Simulation summary

Experiment gives unstrained PbTe (Fm-3m) a highest zone-centre phonon of 31.69 cm⁻¹ (300 K, zone-centre TO phonon). HSE predicts that hexagonal PbTe (No. 194) (-1.6% uniaxial deformation along [11-20]) (remark: without LO-TO splitting) has a top optical phonon of 109 cm-1.

r²SCAN predicts that monoclinic Mo<sub>2</sub>W<sub>3</sub>V<sub>2</sub> (No. 12) has a mean Bader charge (V) of 0.75 e, a mean Bader charge (W) of -0.40 e and a mean Bader charge (Mo) of -0.15 e.

r2SCAN+rVV10 gives tetragonal BiBa<sub>2</sub> (No. 139) a permittivity at 633 nm (ε1) of 12 and a permittivity at 633 nm (ε2) of 9.0.

r2SCAN + SOC gives free holes in hexagonal CuSrP (No. 194) (remark: The undoped crystal's own electrons and holes change the coefficient by 10 μV/K or more up to 10²⁰ per cm³ at 300 K, up to 10²⁰ at 600 K and up to 10²⁰ at 900 K, and the second set's often at heavier doping and lower temperature too. Those values hang on the overlap, and on giving electrons and holes the same relaxation time. r2SCAN can close a real gap. HSE06 gives these bands a gap of 0.35 eV) a highest power factor over relaxation time (300 K) of 4.0 ×10¹⁰ W/(m K² s) and a highest power factor over relaxation time (900 K) of 26 ×10¹⁰ W/(m K² s).

r2SCAN shifted to the HSE06 gap gives trigonal Cr<sub>2</sub>EuCsO<sub>8</sub> (No. 164) an onset of direct absorption at 1 per μm of 3.35 eV, a calculated onset above band gap of 0.00 eV, an onset of direct absorption at 10 per μm of 3.51 eV, a direct absorption at 589 nm of 0.00 per μm and an efficiency of an ideal solar cell 0.5 μm thick by direct absorption of 1.9 %.

PET-OMat-S (machine-learned potential) gives tetragonal SnCd<sub>2</sub>La<sub>5</sub> (No. 140) an elastic constant C44 of 20.81 GPa, a Poisson's ratio (Hill average) of 0.304, a longitudinal speed of sound in a polycrystal of 3.010 km/s, a transverse speed of sound in a polycrystal of 1.596 km/s and an elastic Debye temperature of 166.6 K.

r2SCAN+rVV10 predicts that the HoHg (110) [Pm-3m]/lanthanum niobate (010) [C2/c] interface has a shortest distance across of 2.14 Å and an interface dipole of 0.58 eV.

r²SCAN gives orthorhombic TiBi<sub>2</sub>O<sub>5</sub> (No. 62) an energy above hull of 37 meV/atom, a cohesive energy of 4.98 eV/atom, a density of 7.41 g/cm³ and a formation energy with spin-orbit coupling of -1.923 eV/atom.

HSE06, on the structure from r2SCAN+U, of the electrons alone, at long wavelengths gives tetragonal TiMn<sub>2</sub>O<sub>6</sub> (No. 136) a birefringence of 0.256 and a refractive index of 2.742.

r2SCAN + SOC gives free holes in body-centered orthorhombic BeH<sub>2</sub> a Seebeck coefficient at 600 K (doping 1e+18 per cm³) of 758 μV/K, a Seebeck coefficient at 600 K (doping 1e+19 per cm³) of 559 μV/K, a Seebeck coefficient at 600 K (doping 1e+20 per cm³) of 362 μV/K and a Seebeck coefficient at 600 K (doping 1e+21 per cm³) of 175 μV/K.

r²SCAN predicts that trigonal MoWNb<sub>4</sub> (No. 164) has a resistivity times mean free path, ρλ (along c) of 6.063 10⁻¹⁶ Ω m².

r2SCAN+rVV10 gives tetragonal SnCa<sub>2</sub>Sb<sub>4</sub> (No. 115) a field gradient Vzz (Ca) of -0.77 ×10²¹ V/m², a field gradient's asymmetry (Ca) of 0.88, a quadrupole coupling size (Ca) of 0.759 MHz, a highest NQR line (Ca) of 0.149 MHz, a field gradient Vzz (Sn) of 0.60 ×10²¹ V/m² and a field gradient's asymmetry (Sn) of 0.00.

GGA-PBEsol predicts that rhombohedral GaGeSi<sub>6</sub> (No. 146) has a volume of 19 Å³/atom.

r2SCAN+U+rVV10 predicts that trigonal InScMnBr<sub>6</sub> (No. 149) has a largest spin moment within a sphere of 4.55 μB.

r²SCAN predicts that tetragonal Pt<sub>9</sub>MnHf<sub>2</sub> (No. 123) has a field gradient's asymmetry (Hf) of 0.00, a field gradient Vzz (Mn) of 0.45 ×10²¹ V/m² and a field gradient's asymmetry (Mn) of 0.00.

r²SCAN gives cubic AlIrRuSc (No. 216) an electrons per atom (filled shells, Al 3p) of 2.1 and a band centre from the Fermi level (filled shells, Al 3p) of -3.32 eV.

r²SCAN predicts that monoclinic PdZr<sub>15</sub>Si<sub>16</sub> (No. 5) has a density of 5.70 g/cm³, an energy above competing phases of 54 meV/atom, a cohesive energy of 6.03 eV/atom and a states at Fermi level of 0.33 per eV per atom.

r2SCAN + SOC predicts that free holes in orthorhombic RePbO<sub>4</sub>Cl (No. 31) has a Seebeck coefficient at 900 K (doping 1e+18 per cm³) of 793 μV/K, a Seebeck coefficient at 900 K (doping 1e+19 per cm³) of 595 μV/K, a Seebeck coefficient at 900 K (doping 1e+20 per cm³) of 397 μV/K and a Seebeck coefficient at 900 K (doping 1e+21 per cm³) of 203 μV/K.

r²SCAN predicts that trigonal Ga<sub>6</sub>Ta<sub>10</sub>C (No. 162) has an elastic constant (C11) of 372 GPa, an elastic constant (C12) of 144 GPa, an elastic constant (C13) of 108 GPa, an elastic constant (C33) of 388 GPa, an elastic constant (C44) of 111 GPa and an elastic constant (C15) of 21.8 GPa.

r2SCAN+rVV10 predicts that triclinic C<sub>5</sub>H<sub>5</sub>BF<sub>3</sub>NO (No. 2) has an elastic constant (C45) of -1.0 GPa, an elastic constant (C46) of 2.2 GPa and an elastic constant (C56) of 1.3 GPa.

r2SCAN+U gives a rhombohedral FeBiO<sub>3</sub>(11-20) slab a surface energy of 1.1 J/m2.

r²SCAN gives triclinic Rb<sub>2</sub>GeO<sub>2</sub>S (No. 2) a field gradient Vzz (Ge) of -12.2 ×10²¹ V/m², a field gradient's asymmetry (Ge) of 0.99, a quadrupole coupling size (Ge) of 57.7 MHz, a highest NQR line (Ge) of 8.80 MHz, a field gradient Vzz (S) of 15.6 ×10²¹ V/m² and a field gradient's asymmetry (S) of 0.24.

r²SCAN gives hexagonal AlRhTi (No. 194) a log moment slope with log volume of 2.37 and a hydrostatic bulk modulus of 168 GPa.

r²SCAN predicts that orthorhombic NiNdGe<sub>3</sub> (No. 65) has an electrons per atom (filled shells, Nd 5d) of 2.3, a band centre from the Fermi level (filled shells, Nd 5d) of -2.72 eV, an electrons per atom (filled shells, Ni 3d) of 8.9, a band centre from the Fermi level (filled shells, Ni 3d) of -2.36 eV, an electrons per atom (filled shells, Ge 4s) of 1.4 and a band centre from the Fermi level (filled shells, Ge 4s) of -8.94 eV.

r²SCAN gives tetragonal Ga<sub>4</sub>Au<sub>3</sub>CuSr<sub>2</sub> (No. 115) a colour CIELAB (L*) of 86, a colour CIELAB (a*) of -1, a colour CIELAB (b*) of 3 and a colour CIELAB (C*) of 3.

GGA-PBEsol gives Hf3Zr2N4 (C2/m) a density of states within about 0.4 eV of the Fermi level of 0.386 states/eV per atom.

r2SCAN + SOC gives electrons in LBO (LiB3O5) (Pna21) a highest power factor over relaxation time (300 K) of 14 ×10¹⁰ W/(m K² s), a highest power factor over relaxation time (600 K) of 28 ×10¹⁰ W/(m K² s) and a highest power factor over relaxation time (900 K) of 36 ×10¹⁰ W/(m K² s).

r2SCAN+rVV10 with HSE06 band edges gives SrHg (110) [Pm-3m] on a Ca<sub>3</sub>PN (110) [Pm-3m] substrate (remark: this method failed a lab check: a barrier's change between two metals on one substrate) an electron barrier of 0.56 eV and a hole barrier of 1.06 eV.

r²SCAN gives orthorhombic Al<sub>2</sub>ZnIr<sub>2</sub>NiHf<sub>3</sub> (No. 38) a bulk modulus of 171 GPa.

r2SCAN+rVV10 predicts that monoclinic GeSeS (No. 14) (600 K) has a lattice thermal conductivity of 1.2 W/(m K), an isotopically pure lattice thermal conductivity of 1.2 W/(m K), a lattice thermal conductivity in 100 nm grains of 1.0 W/(m K), a lattice thermal diffusivity of 0.78 mm²/s, an isochoric heat capacity of 1.57 MJ/(m³ K) and a heat capacity weighted anharmonic linewidth percent of frequency of 2.8.

r2SCAN+rVV10 predicts that P42/nmc ZrO2(100) on Cmcm InPO4(011) has a work of separation of 1.15 J/m², a shortest distance across of 2.03 Å and an interface dipole of -1.26 eV.

HSE predicts that C9H9BrO3 (P21) has a calculated least direct gap of 4.80 eV and a calculated band gap with spin-orbit coupling of 4.60 eV.